{"compound": "Cu2HgTiS4 (copper mercury titanium sulfide)", "space_group": "I-42m", "method": "AM05", "volume [Å³ per atom]": 20}
{"compound": "Ti-Nb-Mo compound Ti8NbMo2", "space_group": "C2/m", "method": "r2SCAN", "volume [Å³ per atom]": 17}
{"compound": "YLuNi4Sb2 (yttrium lutetium nickel antimonide)", "space_group": "P-3m1", "system": "(2+2) SL", "method": "PBEsol", "volume [Å³ per atom]": 17}
{"compound": "Li2MgZnN2 (lithium magnesium zinc nitride)", "space_group": "R3m", "method": "PBEsol", "volume [Å³ per atom]": 10}
{"compound": "Cu-Zn-Ga compound Cu2Zn8Ga", "space_group": "C2/m", "method": "r2SCAN", "volume [Å³ per atom]": 15}
{"compound": "RbNa2HgF8", "space_group": "P-1", "method": "r2SCAN", "volume [Å³ per atom]": 17}
{"compound": "GaCdBi2", "space_group": "Fm-3m", "method": "LDA", "volume [Å³ per atom]": 25}
{"compound": "SrCaZnAs2", "space_group": "Cmc21", "method": "HSE06", "volume [Å³ per atom]": 25}
{"compound": "CrRhAs (chromium rhodium arsenide)", "space_group": "P-62m", "method": "r2SCAN", "volume [Å³ per atom]": 15, "experiment": "volume = 14.58 Å³/atom (diffraction)"}
{"compound": "La2Au3Al", "space_group": "Fmmm", "method": "r2SCAN", "volume [Å³ per atom]": 24}
{"compound": "SrCuAs", "space_group": "I41md", "method": "PET-OMat-S (machine-learned potential)", "volume [Å³ per atom]": 23}
{"compound": "Zr-Ir-Ga compound Zr3IrGa5", "space_group": "P-62m", "method": "r2SCAN", "volume [Å³ per atom]": 17}